Crystal, Space group, Case, Functional, Remark, Result, experimental value
NbAu8, I4/mmm, -, DFT-r2SCAN, -, EFG tensor eigenvalue Vzz for Nb -3.64 ×10²¹ V/m²; (Vxx − Vyy)/Vzz at the Nb site 0.05; unsigned quadrupole coupling constant (QCC) of Nb 28.2 MHz; highest-frequency Nb NQR line 4.70 MHz, -
trigonal Mn2Co3Si(11-20) slab, P-3m1, -, DFT-r2SCAN, -, surface formation energy 2.51 J m⁻², -
tetragonal Zr2AlSi2(3 0 1) slab, P4/mbm, -, DFT-r2SCAN, -, surface formation energy 1.43 J m⁻², -
tetragonal Ni2Rh4Sn2B, I4/mmm, -, DFT-r2SCAN, -, reflectivity at 450 nm 55 %; reflectivity at 550 nm 63 %; reflectivity at 633 nm 63 %; reflectivity at 650 nm 63 %, -
cubic CeOs4P12, Im-3, -, DFT-r2SCAN, -, computed minimum direct band gap 0.27 eV, "optical gap = 0.3 eV (filled skutterudite, optical)"
Pd3AuSb, C2/c, -, DFT-r2SCAN, -, Pd 4d partial density of states at the Fermi level per eV per Pd atom 0.36; Au 5d partial density of states at the Fermi level per eV per Au atom 0.14; Sb 5s partial density of states at the Fermi level per eV per Sb atom 0.19; Sb 5p partial density of states at the Fermi level per eV per Sb atom 0.46, -
La3Co2Sn7, Cmmm, -, DFT-r2SCAN, -, ΔEf -0.55 eV atom⁻¹, -
tetragonal Th3SiS8, I-42m, -, r2SCAN+rVV10, -, theoretical density 5.68 g/cm³; decomposition energy (negative if stable) 107 meV per atom; cohesive energy per atom 5.87 eV atom⁻¹, -
orthorhombic CdC2H3PO3·H2O, Pmn2_1, electrons as charge carriers, HSE06 with spin–orbit coupling, -, Seebeck coefficient at 900 K and a carrier concentration of 1e+18 cm⁻³ -721 uV/K; Seebeck coefficient at 900 K and a carrier concentration of 1e+19 cm⁻³ -523 uV/K; Seebeck coefficient at 900 K and a carrier concentration of 1e+20 cm⁻³ -330 uV/K; Seebeck coefficient at 900 K and a carrier concentration of 1e+21 cm⁻³ -161 uV/K, -
monoclinic K3PmTm2O6, C2/m, -, r2SCAN shifted to the HSE06 gap, 4f levels left out, direct absorption edge (α = 1 μm⁻¹) 5.65 eV; computed absorption threshold measured from the band-gap energy 0.19 eV; direct absorption edge (α = 10 μm⁻¹) 5.78 eV; α at 589 nm (direct transitions only) 0.00 per μm; ideal solar cell efficiency for a 0.5 μm thick absorber with direct absorption only 0.0 %, -
tetragonal Ca2Pt4Zn3Ge, P-4m2, -, DFT-r2SCAN, -, unscreened Drude plasma frequency ħω_p 4.49 eV; unscreened plasma energy (minimum over polarisation directions) 3.35 eV; lowest-energy plasmon 10.88 eV; plasmonic FOM (−Re ε/Im ε) at 633 nm 0.61; solar absorptivity of the opaque material 34 %; T_lum (film thickness 10 nm) 29 %, -
Rh(001)–Zr-terminated SrZrO3(010) interface, -, -, r2SCAN+rVV10, this method failed a lab check: a work of adhesion's change between two substrates, work of interfacial separation per unit area 1.71 J m⁻²; W_adh (upper limit 2 × metal surface energy) 1.71 J m⁻²; contact angle (CA) 116 deg, -
B1 AlN, -, "biaxial ε∥ = -2%, (110) plane", SG4, -, atomic volume 8.0 A^3/atom, unstrained AlN (P63mc): volume = 10.43 Å³/atom (diffraction)
tetragonal UAsTe, P4/nmm, -, DFT (LDA), -, ΔEf -0.53 eV atom⁻¹, -
tetragonal Sc5Mg2Rh2Cu, P4/mbm, -, DFT-r2SCAN, -, real part of the dielectric constant at a wavelength of 633 nm -4.6; dielectric loss factor ε″ at 633 nm wavelength 15, -
tetragonal Sc5MgPd4, P4/mmm, -, DFT-r2SCAN, -, imaginary part of the interband dielectric function at 3 eV 5.4; imaginary part of the interband dielectric function at 5 eV 13, -
tetragonal La2Pd4Ga3Sn, P-4m2, -, DFT-r2SCAN, -, G 20.4 GPa; E 57.5 GPa; Poisson's ratio 0.41; theoretical density 8.40 g/cm³; bulk modulus 105 GPa; universal elastic anisotropy (AU) 1.6, -
tetragonal Sr2ScAu3Sn4, P-4m2, -, DFT-r2SCAN, -, unscreened Drude plasma frequency ħω_p 3.71 eV; unscreened plasma energy (minimum over polarisation directions) 1.51 eV; lowest-energy plasmon 12.06 eV; plasmonic FOM (−Re ε/Im ε) at 633 nm 0.04; solar absorptivity of the opaque material 46 %; T_lum (film thickness 10 nm) 31 %, -
orthorhombic DyNiSi2, Cmcm, -, DFT-r2SCAN, "metallic, and in good metals electrons carry most of the heat", "bulk-to-shear modulus ratio 1.82; longitudinal sound velocity 5.68 km s⁻¹; shear-wave speed cs 3.20 km s⁻¹; average acoustic velocity 3.56 km s⁻¹; Debye temperature (ΘD) 420 K; κph,min 1.1 W/m-K", -
Fe3Ga4Al3, Im-3m, "double counting: fixed, bands: pbesol, kelvin: 600", PBEsol+DMFT at 600 K with a fixed double counting, -, magnetic-ion share of the DMFT DOS at the gap edge where that share is smaller (0 if gapless or if a wide band sets the gap) 0.00 %, -
CsMo3O9, C2/m, -, DFT-HSE06, -, computed energy gap 1.17 eV, -
triclinic Mg2Be4SeS5, P1, -, DFT-PBEsol, -, bulk modulus K 78 GPa, -
La8GeAs3Te4, R-3m, -, r2SCAN+rVV10, -, plasma frequency ωp 3.47 eV; RMS Fermi velocity 6.11 ×10⁵ m/s; ρ·λ 25.8 ×10⁻¹⁶ Ω m²; minimum unscreened plasma frequency 3.17 eV; Drude plasma energy (maximum over directions) 3.60 eV; resistivity × MFP along the best axis 24.3 ×10⁻¹⁶ Ω m², -
orthorhombic Sr3Au4Zn4, Immm, -, DFT-r2SCAN, -, ΔEf -0.60 eV atom⁻¹, -
orthorhombic ThPoS, Pnma, -, r2SCAN+rVV10, -, electron effective mass along [010] 0.76 m₀; electron effective mass along the a axis 0.96 m₀; electron m* (∥ c) 0.99 m₀, -
Hf3Te5Se, R3, on the lattice of Ti3Te5Se, r2SCAN+rVV10, -, min. optical phonon freq. at Γ (imag. as negative) 72.42 cm^-1, -
CaCo2Ge2, I4/mmm, dilute B solute on Ge's site, DFT-r2SCAN, with a chemical potential of -0.48 eV for the replaced atom, solution energy relative to the elemental solute 0.18 eV, -
rhombohedral ScAlN2, R3m, "biaxial ε∥ = +3%, (0001) plane", DD-RSH-CAM, -, computed energy gap 4.43 eV, -
Ca2AgSi3, Fddd, -, DFT-r2SCAN, -, "lightness (L*) 71; CIELAB a* (+ red, − green) -1; b* (CIELAB color) -4; CIE 1976 a,b chroma 4", -
orthorhombic NiPdVSe4, Imma, -, DFT-r2SCAN, -, Se 4p electron count per atom (filled states) 4.5; centre of gravity of the occupied Se 4p states with respect to the Fermi energy -3.61 eV, -
TbPd2Ga, Pnma, -, DFT-r2SCAN, -, Tb 5d electron count per atom (filled states) 2.0; centre of gravity of the occupied Tb 5d states with respect to the Fermi energy -2.56 eV; Pd 4d electron count per atom (filled states) 9.3; centre of gravity of the occupied Pd 4d states with respect to the Fermi energy -3.29 eV; Ga 4s electron count per atom (filled states) 1.2; centre of gravity of the occupied Ga 4s states with respect to the Fermi energy -6.95 eV, -
tetragonal Zn3BeSe4, I-42m, Be-site Al, DFT-HSE06, -, (1+/0) level relative to the valence band maximum 2.95 eV; (1+/0) level's depth below the conduction band minimum 0.03 eV, -